Computed values

BaIn (space group Cmcm) by r2SCAN meta-GGA -> mean atomic volume 36.5 Å^3/atom
vacancy-ordered double perovskite Cs2PbCl6 (space group Fm-3m) by r2SCAN+U -> mean atomic volume 32.8 Å^3/atom; vs expt.: volume = 31.57 Å³/atom (diffraction)
C1 Mo1 N1 Ta1 (space group P4/mmm) by DFT (PBEsol) -> mean atomic volume 10.4 Å^3/atom
Nb1 Si4 Ti1 (space group Amm2), -3% biaxial strain in the (001) plane by DFT (PBE) -> mean atomic volume 14.2 Å^3/atom